According to HSE06, Ba2AuInO6 in Fm-3m, No. 225 has a computed band gap of 1.27 eV.
At the PBE level, MoP in P-6m2 (at 4 GPa) shows a density of states within about 0.2 eV of the Fermi level of 0.389 states/eV per atom, a mean Fermi velocity of 6.220 10⁵ m/s, a Drude plasma energy (mean over directions) of 5.494 eV, a Drude plasma energy (in the basal plane) of 5.186 eV, a Drude plasma energy (along c) of 6.063 eV and a resistivity times mean free path, ρλ (mean over directions) of 11.13 10⁻¹⁶ Ω m².
According to r2SCAN+rVV10, Ba2SnBi2 in Immm, No. 71 has a formation energy of -0.87 eV per atom.
According to r2SCAN+rVV10, defect chalcopyrite ZnGa2S4(100) has a surface semilocal ionisation energy of 7.33 eV and a surface semilocal electron affinity of 4.30 eV.
At the DD-RSH-CAM with spin-orbit coupling level, cubic antiperovskite Ca3SbN shows a computed excess of the least direct gap over the band gap by DD-RSH-CAM of 0.00 eV.
At the Boltzmann equation in r2SCAN level, Lu2PtO4 in Cmce (temperature: 300) shows a mean lattice thermal conductivity in r2SCAN at 300 K of 17.2 W/(m K), a lattice thermal conductivity in its worst direction at 300 K by the Boltzmann equation in r2SCAN of 8.26 W/(m K), a ratio of the best direction's lattice thermal conductivity to the worst's at 300 K by the Boltzmann equation in r2SCAN of 2.72, a mean width of the phonons, as a share of their frequency, at 300 K by the Boltzmann equation in r2SCAN of 1.1 % and a share of the lattice thermal conductivity that is tunnelling between modes at 300 K by the Boltzmann equation in r2SCAN of 2 %.
According to r2SCAN+rVV10, Hg2PI in I-42d has a formation energy of -0.12 eV per atom.
According to r2SCAN+rVV10, from the optical spectrum, KCuTe2 in P4/nmm has a plasma energy of the free electrons of 5.08 eV.
According to PET-OMat-S (machine-learned potential), orthorhombic CrAs(010) (3.6 Å film) has a surface energy of 0.74 J/m².
At the VASP (PBEsol with hybrid band edges) level, GaSb, doped with 10^18.6 cm⁻³ Zn, grown at 400 °C with anion share 1 and 10^−1 bar of hydrogen, annealed at 400 °C (remark: in holes, at the solubility limit) shows a log10 of the doping limit per cm³ of 20.21.
At the PBEsol level, ordered CdS0.4Se0.4Te0.2 in I-4m2, No. 119 (-4.5% uniaxial strain along [001], other dimensions held) shows a hole mass (harmonic mean over directions) of 0.196 m_e, an energy relative to the unstrained cell of 11.24 meV/atom and a uniaxial stress, positive in tension of -2.921 GPa.
According to r2SCAN, GaAlNAs in P3m1, No. 156 has a formation energy of -0.34 eV per atom.
According to LDA, InAlAsSb in P3m1 (-0.75% biaxial strain in the (10-10) plane) has an energy relative to the unstrained cell of 1.122 meV/atom and a mean in-plane stress, positive in tension of -0.872 GPa.
According to HSE06, TlCuThTe3 in Cmcm, No. 63 has a computed band gap of 1.59 eV.
At the rev-vdW-DF2 level, a sheet of rhombohedral graphite (C) in R-3m (2 layers) (remark: doubtful) shows a work function of 4.45 eV. Experimentally, C (graphene, P63/mmc) has a work function of 4.34 eV (monolayer, film).
At the HSEsol level, NaAgAl2S4 in I-4 shows a net magnetic moment of 0.00 μB per atom.